First-principles data

K3Cu2PuCl9 [C2/m] by r2SCAN+U+rVV10 => Fermi-level density of states 0.29 per eV per atom
AlNb3O24P6 [R3, no. 146] by r2SCAN => C15 2.9 GPa
Ag3Co [Pm-3m, no. 221] by HSE06 (remark: doubtful) => net spin moment 0.5 μ_B/atom
1T-niobium ditelluride by r2SCAN+rVV10 => volume 27 Å³/atom [measured: NbTe2 (C2/m): volume 26.20 Å³/atom (diffraction)]
ZrSn2SSe5 [Cm], sheet, 2 layers by rVV10 => energy of cleavage 0.4 J m⁻²
pyrochlore yttrium hafnate [Fd-3m, no. 227] by r2SCAN => formation energy per atom -3.8 eV atom⁻¹
AgFeF4 [Pmna] by HSE06 => calculated E_g^dir 3.27 eV
Fe2LaSi2 [I4/mmm, no. 139], (103)-oriented surface, Fe termination above Si by r2SCAN => out-of-plane displacement of outer iron atoms (positive away from the slab centre) -0.29 Å
C19H13ClN2 [P-1, no. 2] by r2SCAN+rVV10 shifted to the HSE06 gap => static index of refraction (electronic only) 1.92, optical dielectric constant 3.68, 589 nm refractive index 2.02, optical anisotropy Δn in the long-wavelength limit 0.590, 589 nm birefringence 0.718, ν_d 11
Al2Co2FeIrMn2 [P-4m2, no. 115] by r2SCAN => Ir 5d electron count per atom (filled states) 8.2, barycentre of the filled part of the Ir 5d band referenced to the Fermi energy -3.36 eV, Al 3p electron count per atom (filled states) 2.6, barycentre of the filled part of the Al 3p band referenced to the Fermi energy -3.77 eV
AuHfZn2 [F-43m, no. 216] by MACE-MPA-0 (machine-learned potential) => formation energy per atom -0.3 eV atom⁻¹
Ca2Ga4MgPd3 [P-4m2, no. 115] by r2SCAN => volume 19 Å³/atom
NbNiPt [C2/c, no. 15], +1.5% biaxial strain in the (001) plane by PBEsol => volume 14 Å³/atom
AgMoO6P [P2_1/c, no. 14], Cl_O, site 4e at 0.04 0.16 0.76 by r2SCAN with HSE06 band edges => (+/0) level relative to the valence band maximum 1.91 eV, (+/0) level's depth below the conduction band minimum 1.44 eV
O4V3 [I4_1/amd, no. 141] by r2SCANh => volume 11 Å³/atom
InAl3P2As2 [R3m], at 2 GPa by r2SCAN (remark: without LO-TO splitting) => highest phonon wavenumber at q = 0 (without LO–TO splitting) 466 1/cm
Li2NaO4V [I-42m, no. 121] by HSE06+BSE => binding energy of the first direct exciton 2.496 eV, lowest optically allowed excitonic transition energy 3.426 eV, n at 589 nm including e–h interaction 1.864
Nb2WZn [P4/mmm, no. 123] by r2SCAN => volume 16 Å³/atom
F8LaNa2Tl [Pmmm, no. 47] by r2SCAN shifted to the HSE06 gap => static index of refraction (electronic only) 1.55, optical dielectric constant 2.40, 589 nm refractive index 1.56, optical anisotropy Δn in the long-wavelength limit 0.023, 589 nm birefringence 0.025, ν_d 48
CdH6IrTl [P312, no. 149] by r2SCAN => valence-band separation E_v1 − E_v2 0.25 eV
In2Na3O6Y [C2/m, no. 12] by r2SCAN => formation energy per atom -2.2 eV atom⁻¹
BaCu2Ga [R-3m, no. 166] by TM => formation energy per atom -0.2 eV atom⁻¹
HfTaCN [R3m] by r2SCAN => bare plasma frequency ω_pl 6.96 eV, root mean square (RMS) electron velocity on the Fermi surface 8.64 ×10⁵ m/s, ρ_0λ product 9.20 ×10⁻¹⁶ Ω m², ω_p,min 5.36 eV, ω_p,max 7.64 eV, resistivity × MFP along the best axis 7.81 ×10⁻¹⁶ Ω m²
BaO6PbTi2 [R3m, no. 160] by r2SCANh => optical dielectric constant 5.61, lowest optical phonon frequency at Γ 47 1/cm, highest zone-centre vibrational frequency including the LO shift 815 1/cm
MoTe6W2 [C2/m, no. 12] by vdW-DF2 => DOS near E_F (about ±0.2 eV) 0.558 states/eV per atom
γ-sodium aluminate by r2SCAN => largest longitudinal component of the piezoelectric stress tensor in any direction 0.00 C m⁻², maximum longitudinal piezoelectric coefficient d_33* 0.0 pC/N, largest piezoelectric shear constant d 0.6 pC/N, magnitude of d_h 0.0 pC/N, maximum longitudinal piezoelectric voltage coefficient 0.0 mV m/N, maximum piezoelectric coupling k² for the thickness mode 0.0 %
Mo2Se4Te2W [P-6m2, no. 187] by SCAN+rVV10 => formation energy per atom -0.4 eV atom⁻¹
Bi25GaO39 [P1], N on O's site, site 1a at 0.32 0.53 0.42 by r2SCAN with HSE06 band edges => ZPL energy for electron capture by the 0 charge state 2.46 eV, Franck–Condon relaxation energy on electron trapping by the 0 charge state 0.67 eV, mean phonon energy of the q → q − 1 electron-capture transition with q = 0 44 meV, lower bound on the Huang–Rhys factor S for electron capture in charge state 0 15.1, classical ΔE_b for nonradiative electron capture at charge 0 1.21 eV, PL band maximum ħω_max for radiative capture of a CBM electron in charge state 0 1.79 eV
Na2Se4SnSr [I-42m, no. 121] by r2SCAN => volume 29 Å³/atom
HgMgP4Sn2 [I-4, no. 82], +0.8% uniaxial strain along [001] by MACE-MPA-0 (machine-learned potential) => frequency of the lowest Γ-point optical mode (negative values denote imaginary frequencies) 39.33 1/cm
Ca5InNi2 [I4/mcm, no. 140] by r2SCAN => average interband ε_2 from 800 to 2500 nm 36.3, mean absorption cross section per unit volume of a small sphere in water at wavelengths from 700 to 1350 nm 6.1 μm² per μm³, mean absorption cross section per unit volume of a small sphere in water at wavelengths from 400 to 700 nm 26.5 μm² per μm³
TbNi4As2 [P42/mnm] by r2SCAN => bare plasma frequency ω_pl 2.83 eV, root mean square (RMS) electron velocity on the Fermi surface 2.49 ×10⁵ m/s, ρ_0λ product 17.3 ×10⁻¹⁶ Ω m², ω_p,min 2.41 eV, ω_p,max 3.52 eV, resistivity × MFP along the best axis 12.1 ×10⁻¹⁶ Ω m²